Simulation summary

Formula; Space group; System; expt.; Theory; Sommerfeld coefficient [mJ/(mol K²)]
TaCoNi; Cmcm, #63; -; -; PBEsol+DMFT; 6.198
ScPd5Sb; P4/mmm, #123; -; -; PBEsol+DMFT; 3.913
LiRh2In; Fm-3m, #225; -; -; PBEsol+DMFT; 5.772
CoSiGe; F-43m; -; -; PBEsol+DMFT; 3.474
Co3Pt4Cu; P4/mmm, #123; -; -; PBEsol+DMFT; 151.68
Ni3In; Pm-3m; +2% uniaxial strain along [110], other dimensions held; Ni3In (P63/mmc): Sommerfeld coefficient 51.6 mJ/(mol K²) (with the phonons' share taken from Ni₃Sn, at a low temperature, from the heat capacity, on a sintered polycrystal); PBEsol+DMFT; 27.944
TaVSi2P2; P4mm; -; -; PBEsol+DMFT; 4.014
RhPt2Ga2; P-3m1, #164; -; -; PBEsol+DMFT; 2.545
CoNiCu; P3m1, #156; -; -; PBEsol+DMFT; 51.00
Hf2ZrCo3; P4/mmm; -; -; PBEsol+DMFT; 24.186
ScPtPdIn; F-43m, #216; -; -; PBEsol+DMFT; 4.456
LaNiAl3; I-4m2, #119; -; -; PBEsol+DMFT; 7.395
Pd3Al; P63/mmc, #194; -; -; PBEsol+DMFT; 2.812
SnVS3Se; P3m1; -; -; PBEsol+DMFT; 44.424
VSn2S6; R-3, #148; -; -; PBEsol+DMFT; 14.409
Ti4Fe3Ir; P4/mmm, #123; -; -; PBEsol+DMFT; 22.320